Cu3V2O8 in P21/c / DFT (r2SCAN) / shear elastic modulus 44.2 GPa / Young's modulus 112 GPa / Poisson coefficient 0.27 / density 4.68 g/cm3 / modulus of hydrostatic compression 57.5 GPa / universal anisotropy 2.2; vs measured: Cu3V2O8 (mcbirneyite, P-1): density = 4.5 g/cm³ (calculated from X-ray cell); Cu3V2O8 (P-1): bulk modulus = 52 GPa (high-pressure synchrotron X-ray diffraction)
Cu₂B₂SeS₃ in #5 / r2SCAN+rVV10 / shear elastic modulus 65 GPa / Young's modulus 164 GPa
LiAl(SeO₄)₂ in #5 / DFT (r2SCAN) / shear elastic modulus 9 GPa / Young's modulus 23 GPa
CuMg₂IrO₆ in #1 / DFT (r2SCAN) / shear elastic modulus 68.8 GPa / Young's modulus 180 GPa / Poisson coefficient 0.30 / density 6.47 g/cm3 / modulus of hydrostatic compression 146 GPa / universal anisotropy 0.57
MgMnSnF₆ in #149 / r2SCAN+U / shear elastic modulus 22.1 GPa / Young's modulus 60.0 GPa / Poisson coefficient 0.36 / density 4.03 g/cm3 / modulus of hydrostatic compression 67.1 GPa / universal anisotropy 1.3
mozartite CaMnSiO₄(OH) / r2SCAN+U / shear elastic modulus 62.0 GPa / Young's modulus 158 GPa / Poisson coefficient 0.27 / density 3.67 g/cm3 / modulus of hydrostatic compression 113 GPa / universal anisotropy 0.20; vs measured: density = 3.68 g/cm³ (mozartite, calculated from unit cell, X-ray density)
BaSrMgWO₆ in #216 / DFT (r2SCAN) / shear elastic modulus 87.2 GPa / Young's modulus 217 GPa / Poisson coefficient 0.24 / density 6.82 g/cm3 / modulus of hydrostatic compression 140 GPa / universal anisotropy 0.09
K2NiF4-type Ba2RuO4 in I4/mmm / DFT (r2SCAN) / shear elastic modulus 57.7 GPa / Young's modulus 149 GPa / Poisson coefficient 0.29 / density 6.81 g/cm3 / modulus of hydrostatic compression 120 GPa / universal anisotropy 0.38
La₅Sb₃ in #193 / r2SCAN+rVV10 / shear elastic modulus 31.0 GPa / Young's modulus 78.7 GPa / Poisson coefficient 0.27 / density 6.73 g/cm3 / modulus of hydrostatic compression 56.1 GPa / universal anisotropy 0.07
BaGa₂As₂O₇ in #155 / DFT (r2SCAN) / shear elastic modulus 20.1 GPa / Young's modulus 54.6 GPa / Poisson coefficient 0.36 / density 4.31 g/cm3 / modulus of hydrostatic compression 63.6 GPa / universal anisotropy 2.0
PdZnAl₄ in #141 / DFT (r2SCAN) / shear elastic modulus 49.1 GPa / Young's modulus 127 GPa / Poisson coefficient 0.29 / density 4.52 g/cm3 / modulus of hydrostatic compression 101 GPa / universal anisotropy 0.29
LiP5 in Pna21 / DFT (r2SCAN) / shear elastic modulus 26.5 GPa / Young's modulus 65.1 GPa / Poisson coefficient 0.23 / density 2.32 g/cm3 / modulus of hydrostatic compression 37.3 GPa / universal anisotropy 1.6
Ag₂CuRhO₄ in #10 / DFT (r2SCAN) / shear elastic modulus 38.4 GPa / Young's modulus 106 GPa / Poisson coefficient 0.39 / density 7.57 g/cm3 / modulus of hydrostatic compression 149 GPa / universal anisotropy 4.9
alpha-potassium tetrabromozincate / r2SCAN+rVV10 / shear elastic modulus 4.8 GPa / Young's modulus 12.9 GPa / Poisson coefficient 0.35 / density 3.44 g/cm3 / modulus of hydrostatic compression 14.2 GPa / universal anisotropy 7.0
orthorhombic Li₂NiO₂ / r2SCAN+U / shear elastic modulus 57.2 GPa / Young's modulus 146 GPa / Poisson coefficient 0.28 / density 3.76 g/cm3 / modulus of hydrostatic compression 104 GPa / universal anisotropy 2.1
SrNi₅P₂ in #71 / DFT (r2SCAN) / shear elastic modulus 62.1 GPa / Young's modulus 159 GPa / Poisson coefficient 0.28 / density 6.77 g/cm3 / modulus of hydrostatic compression 121 GPa / universal anisotropy 0.81
skutterudite rhodium triphosphide / DFT (r2SCAN) / shear elastic modulus 109 GPa / Young's modulus 267 GPa / Poisson coefficient 0.23 / density 5.03 g/cm3 / modulus of hydrostatic compression 162 GPa / universal anisotropy 0.00; vs measured: density = 5.05 g/cm³ (skutterudite, 298 K, X-ray density)
Sr₂ZrTiO₆ in #225 / DFT (r2SCAN) / shear elastic modulus 105 GPa / Young's modulus 262 GPa / Poisson coefficient 0.25 / density 5.23 g/cm3 / modulus of hydrostatic compression 178 GPa / universal anisotropy 0.11
Ca₂FeAlAsO₃ in #129 / DFT (r2SCAN) / shear elastic modulus 69.1 GPa / Young's modulus 172 GPa / Poisson coefficient 0.24 / density 4.44 g/cm3 / modulus of hydrostatic compression 109 GPa / universal anisotropy 0.80
Sc₂Pt₄AlSi₃ in #115 / DFT (r2SCAN) / shear elastic modulus 47.8 GPa / Young's modulus 131 GPa / Poisson coefficient 0.37 / density 9.96 g/cm3 / modulus of hydrostatic compression 170 GPa / universal anisotropy 0.32
C₁₃H₉N₅Cl₂ in #2 / r2SCAN+D4 / shear elastic modulus 4 GPa / Young's modulus 11 GPa
BaCu₂GeS₄ in #152 / DFT (r2SCAN) / shear elastic modulus 33.6 GPa / Young's modulus 85.7 GPa / Poisson coefficient 0.27 / density 4.47 g/cm3 / modulus of hydrostatic compression 63.0 GPa / universal anisotropy 0.01; vs measured: BaCu2GeS4 (trigonal): density = 4.43 g/cm³ (calculated from X-ray cell)
C₂H₈CdCl₂N₄S₂ in #31 / r2SCAN+rVV10 / shear elastic modulus 9.5 GPa / Young's modulus 24.4 GPa / Poisson coefficient 0.29 / density 2.37 g/cm3 / modulus of hydrostatic compression 16.9 GPa / universal anisotropy 2.3
Zr₂NbMoN₄ in #31 / DFT (r2SCAN) / shear elastic modulus 179 GPa / Young's modulus 445 GPa